First-principles data

Compound, Space group, Case, Theory, Result, experimental value
trigonal Na5AgTe3, P3m1, element: Ag, "PBEsol, harmonic", ratio of the lowest phonon gap's upper edge to its lower (1 if there is no gap) by PBEsol 1.14; zero-point energy by PBEsol 21.2 meV per atom; vibrational entropy at 298 K by PBEsol 395.1 J/(mol K); harmonic heat capacity at 298 K by PBEsol 217.8 J/(mol K); mean frequency of Ag's vibrations by PBEsol 45 cm⁻¹; root-mean-square displacement of Ag along one axis at 298 K by PBEsol 0.216 Å, -
CsCl-type rhodium aluminide (RhAl), -, -, "r²SCAN, harmonic, at constant volume", harmonic heat capacity at 298 K by r2SCAN 44.2 J/(mol K), -
cubic CoSe2, Pa-3, -, PET-OMAD-S (machine-learned potential), lowest optical phonon at the zone centre (negative if imaginary) 108.3 cm⁻¹; mean linear thermal expansion coefficient at 300 K 11.49 10⁻⁶/K; mean Grüneisen parameter at 300 K 1.717; heat capacity at constant pressure at 300 K 71.10 J/(mol K); entropy at 298.15 K 90.12 J/(mol K), "heat capacity 75.6 J/(mol K) (298.15 K, extrapolated from heat capacity measurements), standard entropy 97.2 J/(mol K) (298 K, slightly extrapolated from data up to 282 K, read from graph)"
trigonal lanthanum dysprosium oxide (LaDyO3), P3m1, -, "PET-OMat, quasi-harmonic to first order, at constant pressure, on a structure that the potential relaxed and DFT didn't", heat capacity at constant pressure at 300 K by a learned potential 109.0 J/(mol K), -
tetragonal YLuPt2Sb2, P-4m2, -, GGA-PBEsol, mean linear thermal expansion coefficient at 300 K 9.307 10⁻⁶/K; mean Grüneisen parameter at 300 K 1.808; heat capacity at constant pressure at 300 K 146.82 J/(mol K); entropy at 298.15 K 235.68 J/(mol K), -
hexagonal close-packed elemental sodium (Na), -, -, GGA-PBEsol, mean linear thermal expansion coefficient at 300 K 46.89 10⁻⁶/K; mean Grüneisen parameter at 300 K 1.054; heat capacity at constant pressure at 300 K 25.94 J/(mol K); entropy at 298.15 K 47.37 J/(mol K), "Na (Im-3m): heat capacity 28.23 J/(mol K) (single crystal, 298.15 K); Na (bcc, Im-3m): linear thermal expansion coefficient 71 10⁻⁶/K (293 to 373 K), Grüneisen parameter 1.25, standard entropy 51.3 J/(mol K) (298 K)"
Ir2P, Fm-3m, -, GGA-PBE, lowest optical phonon at the zone centre (negative if imaginary) 177.5 cm⁻¹; mean linear thermal expansion coefficient at 300 K 8.525 10⁻⁶/K; mean Grüneisen parameter at 300 K 2.732; heat capacity at constant pressure at 300 K 70.35 J/(mol K); entropy at 298.15 K 94.35 J/(mol K), -
InSnP, P3m1, -, "PBEsol, quasi-harmonic to first order, at constant pressure", heat capacity at constant pressure at 300 K by PBEsol 70.2 J/(mol K), -
chalcopyrite copper indium selenide (CuInSe2), I-42d, -, GGA-PBEsol, lowest optical phonon at the zone centre (negative if imaginary) 55.09 cm⁻¹; mean linear thermal expansion coefficient at 300 K 6.555 10⁻⁶/K; mean Grüneisen parameter at 300 K 0.758; heat capacity at constant pressure at 300 K 95.96 J/(mol K); entropy at 298.15 K 158.72 J/(mol K), "linear thermal expansion coefficient 6.6 10⁻⁶/K, standard entropy 158.2 J/(mol K) (298.15 K, adiabatic calorimetry)"
galena (lead monosulfide) (PbS), Fm-3m, orthorhombic Pmmn starting cell, PET-OMAD-S (machine-learned potential), mean linear thermal expansion coefficient at 300 K 22.67 10⁻⁶/K; mean Grüneisen parameter at 300 K 2.313; heat capacity at constant pressure at 300 K 50.74 J/(mol K); entropy at 298.15 K 92.52 J/(mol K), "linear thermal expansion coefficient 20.4 10⁻⁶/K (298 K), Grüneisen parameter 1.9 (polycrystal, 340 K, approximate value), heat capacity 47.8 J/(mol K) (NaCl type, 300 K), standard entropy 91.2 J/(mol K) (298.15 K, evaluated compilation)"
half-Heusler NbCoSb, F-43m, -, PET-OMAD-S (machine-learned potential), lowest optical phonon at the zone centre (negative if imaginary) 192.3 cm⁻¹; mean linear thermal expansion coefficient at 300 K 11.60 10⁻⁶/K; mean Grüneisen parameter at 300 K 2.341; heat capacity at constant pressure at 300 K 72.72 J/(mol K); entropy at 298.15 K 103.50 J/(mol K), -
hexagonal RbTiF5, P6_3/m, element: Ti, "r²SCAN+U, harmonic", ratio of the lowest phonon gap's upper edge to its lower (1 if there is no gap) by r2SCAN+U 1.37; zero-point energy by r2SCAN+U 48.8 meV per atom; vibrational entropy at 298 K by r2SCAN+U 223.3 J/(mol K); harmonic heat capacity at 298 K by r2SCAN+U 146.3 J/(mol K); mean frequency of Ti's vibrations by r2SCAN+U 368 cm⁻¹; root-mean-square displacement of Ti along one axis at 298 K by r2SCAN+U 0.162 Å, -
Ba2SrI6, I4/mmm, -, "r²SCAN+rVV10, harmonic, at constant volume", harmonic heat capacity at 298 K by r2SCAN 222.3 J/(mol K), -
B1 lithium hydride (LiH), -, P = 10 GPa, DFT-LDA, mean linear thermal expansion coefficient at 300 K 12.26 10⁻⁶/K; mean Grüneisen parameter at 300 K 0.910; heat capacity at constant pressure at 300 K 22.04 J/(mol K); entropy at 298.15 K 12.998 J/(mol K), "LiH (Fm-3m) at ambient pressure: linear thermal expansion coefficient 36.5 10⁻⁶/K (300 K, quoted in Table 2), heat capacity 6.689 cal/(mol K) (298 K), standard entropy 20.01 J/(mol K) (298 K)"
NaGaH3, C2/m, -, "PBEsol, harmonic", ratio of the lowest phonon gap's upper edge to its lower (1 if there is no gap) by PBEsol 1.15; zero-point energy by PBEsol 118.3 meV per atom; vibrational entropy at 298 K by PBEsol 99.5 J/(mol K); harmonic heat capacity at 298 K by PBEsol 74.0 J/(mol K), -
face-centered cubic elemental rhodium (Rh), -, -, GGA-PBEsol, mean linear thermal expansion coefficient at 300 K 7.651 10⁻⁶/K; mean Grüneisen parameter at 300 K 2.286; heat capacity at constant pressure at 300 K 24.70 J/(mol K); entropy at 298.15 K 30.83 J/(mol K), "linear thermal expansion coefficient 8.3 10⁻⁶/K (mean coefficient), Grüneisen parameter 2.3 (close-packed), heat capacity 25.5 J/(mol K) (293 K, labelled c_v in source), standard entropy 32 J/(mol K) (298 K)"
half-Heusler LiMgP, -, -, GGA-PBEsol, lowest optical phonon at the zone centre (negative if imaginary) 307.2 cm⁻¹; mean linear thermal expansion coefficient at 300 K 14.17 10⁻⁶/K; mean Grüneisen parameter at 300 K 1.190; heat capacity at constant pressure at 300 K 65.37 J/(mol K); entropy at 298.15 K 64.74 J/(mol K), -
tetragonal GaBAs2, P-4m2, -, GGA-PBEsol, lowest optical phonon at the zone centre (negative if imaginary) 110.5 cm⁻¹; mean linear thermal expansion coefficient at 300 K 5.571 10⁻⁶/K; thermal expansion coefficient across the c axis at 300 K 5.202 10⁻⁶/K; thermal expansion coefficient along the c axis at 300 K 6.310 10⁻⁶/K; mean Grüneisen parameter at 300 K 0.821; heat capacity at constant pressure at 300 K 84.32 J/(mol K), -
cubic yttrium platinum antimonide (YPtSb), F-43m, -, "r²SCAN+rVV10, harmonic, at constant volume", harmonic heat capacity at 298 K by r2SCAN 72.0 J/(mol K), -
Na2TaSbO6, P21/c, element: Sb, "r²SCAN, harmonic, at constant volume", harmonic heat capacity at 298 K by r2SCAN 194 J/(mol K), -
LaZn, Pm-3m, at 4 GPa, GGA-PBEsol, mean linear thermal expansion coefficient at 300 K 6.592 10⁻⁶/K; mean Grüneisen parameter at 300 K 0.766; heat capacity at constant pressure at 300 K 50.34 J/(mol K); entropy at 298.15 K 92.82 J/(mol K), -
monoclinic La3SbSe3, C2, -, "a learned potential, harmonic, on a structure that the potential relaxed and DFT didn't", ratio of the lowest phonon gap's upper edge to its lower (1 if there is no gap) by a learned potential 1; zero-point energy by a learned potential 22.5 meV per atom; vibrational entropy at 298 K by a learned potential 280.7 J/(mol K), -
cubic Sc4Bi3Sb, Pm-3m, -, PET-OMAD-S (machine-learned potential), mean linear thermal expansion coefficient at 300 K 14.45 10⁻⁶/K; mean Grüneisen parameter at 300 K 1.778; heat capacity at constant pressure at 300 K 195.84 J/(mol K); entropy at 298.15 K 312.16 J/(mol K), -
rutile GeO2, P42/mnm, -, GGA-PBEsol, lowest optical phonon at the zone centre (negative if imaginary) 150.7 cm⁻¹; mean linear thermal expansion coefficient at 300 K 5.471 10⁻⁶/K; thermal expansion coefficient across the c axis at 300 K 6.882 10⁻⁶/K; thermal expansion coefficient along the c axis at 300 K 2.647 10⁻⁶/K; mean Grüneisen parameter at 300 K 1.196; heat capacity at constant pressure at 300 K 52.35 J/(mol K), "linear thermal expansion coefficient 4.51 10⁻⁶/K (tetragonal, 300 K, directional average), linear thermal expansion coefficient 7.01 10⁻⁶/K (tetragonal, in the basal plane, 300 K), linear thermal expansion coefficient 1.7 10⁻⁶/K (rutile, along c, 298 K), Grüneisen parameter 1.166 (rutile, 293 K, thermal, from Hill average bulk modulus, ultrasonic pulse), heat capacity 50.166 J/(mol K) (crII, 298.15 K)"